MgAlBr6 in Fm-3m
functional: AM05
bulk modulus B: 30 GPa

Rh4PdGa3 intermetallic in P4/mmm
functional: r2SCAN
μ_0M_s: 0.11 T
spin polarization at the Fermi level: -39 %

C14H30Cl2N4O8 in P1, at 1 GPa
functional: rVV10
volume: 8 Å^3/atom
lab value: C14H30Cl2N4O8 (P1) at ambient pressure: volume = 8.63 Å³/atom (293 K, diffraction)

C11b AlCr2 in I4/mmm, uniaxial strain ∥ [100]: +2%
functional: HSE06
remark: without LO-TO splitting
top zone-centre optical mode: 433 cm-1

lanthanum platinum indium germanide (La7Pt5In6Ge3) in P-6
functional: r2SCAN
bulk modulus B: 82 GPa

MnFeSn intermetallic in Cmcm
functional: r2SCAN
bulk modulus B: 100 GPa

SrZn2Sb2 in P-3m1, Sb vacancy, in the growth that favours it most
functional: r2SCAN+rVV10 with HSE06 band edges
remark: further charges may be stable
formation energy at the VBM for charge state +1: 1.89 eV
formation energy at the VBM for charge state 0: 2.26 eV

LaY2P3 in P-3m1
functional: r2SCAN
volume-normalized absorption cross section of a small nanosphere in water (400–700 nm): 11 μm²/μm³
volume-normalized absorption cross section of a small nanosphere in water (700–1350 nm): 4.4 μm²/μm³